First-principles data

Task: estimate the r2SCAN+U result for triclinic Bi<sub>2</sub>F<sub>12</sub>Mn in P1.
Answer: magnetization 0.17 T

Q: What does DFT-r2SCAN give for a (10-11)-oriented surface of hexagonal LiP<sub>4</sub>Ru<sub>6</sub> in P-6m2?
A: The surface energy per unit area is 1.81 J/m2.

Task: estimate the r2SCAN+rVV10 result for monoclinic CuGaSTe in Cc.
Answer: enthalpy of formation -0.48 eV per atom

Task: estimate the DFT-r2SCAN result for the (010) surface of La2Mo2C3 in C2/m (3.4 Å film).
Answer: mean NN distance 2.064 Å, slab thickness between the outermost nuclei 2.889 Å and minimum interatomic distance 1.893 Å

Task: estimate the a hybrid's calculation of manganese's light (HSE06 ΔSCF on r2SCAN+U's structure, scaled to measurement) result for tetragonal CaF<sub>8</sub>LiNaZr in I-4.
Answer: Mn²⁺ emission energy 2.61 eV

Task: estimate the DFT-r2SCAN result for monoclinic GeInLa in C2/m.
Answer: average of the 12 shortest interatomic distances from the La site 3.443 Å

Q: What does rev-vdW-DF2 give for the (110) surface of Hf5Te4 in I4/m (15.0 Å film) (remark: doubtful: it includes the strain energy of another functional's geometry)?
A: The surface energy per unit area is 0.69 J/m2.

Task: estimate the r2SCAN+rVV10 result for monoclinic AsSbTe<sub>2</sub>Y<sub>4</sub> in P2/m.
Answer: absolute value of the nuclear quadrupole coupling constant of arsenic 7.14 MHz and highest As NQR frequency 4.01 MHz

Task: estimate the DFT-r2SCAN result for tetragonal BaO<sub>4</sub>Pd<sub>2</sub> in I4<sub>1</sub>/a.
Answer: magnetization M 0.29 μ_B/atom

Task: estimate the DFT-r2SCAN result for Fe3Rh12Ga in P4/mmm.
Answer: per-atom electron population of the occupied Ga(4p) states 2.2 and barycentre of the filled part of the Ga 4p band referenced to the Fermi energy -3.99 eV

Task: estimate the HSEsol result for AlB<sub>2</sub>Mn<sub>2</sub> MAB phase in Cmmm (+3% equibiaxial strain in (001), other strain components zero) (remark: doubtful: the cell isn't fully relaxed).
Answer: magnetization M 1.05 μ_B/atom

Task: estimate the DFT-r2SCAN result for a (0 1 1)-oriented surface of orthorhombic AgCaLaS<sub>2</sub>Se in Imm2.
Answer: surface energy per unit area 0.44 J/m2

Task: estimate the DFT-r2SCAN result for melilite-type Al<sub>3</sub>GdO<sub>7</sub>Sr in Cmm2.
Answer: closest Al–O contact distance 1.72 Å, closest Gd–O contact distance 2.28 Å and closest Sr–O contact distance 2.53 Å

Task: estimate the DFT-r2SCAN result for monoclinic Ca<sub>5</sub>MgS<sub>6</sub> in C2/m.
Answer: frequency of the strongest IR mode 195 cm⁻¹, I<sub>IR</sub> of the strongest band 875 km/mol, total infrared intensity 5652 km/mol and maximum polar LO phonon wavenumber 362 cm⁻¹

Task: estimate the r2SCAN+DMFT at 600 K with a fixed double counting, paramagnetic, with an assumed rate for phonons result for MnFe3Al4 in P4/mmm.
Answer: electrical resistivity at 600 K from dynamical mean-field theory 102 uOhm cm and S(600 K) from paramagnetic DMFT -3 uV/K

Task: estimate the DFT-r2SCAN result for VIrP in Pnma.
Answer: electron DOS mass m<sub>de</sub> 2.3 mₑ, effective density of states for electrons at T = 300 K 8.5e+19 cm⁻³, energy separation to the next conduction band of the same spin 0.33 eV, valence-band hole effective mass 1.1 mₑ, valence band DOS mass 2.0 mₑ and N<sub>V</sub> (300 K) 7.2e+19 cm⁻³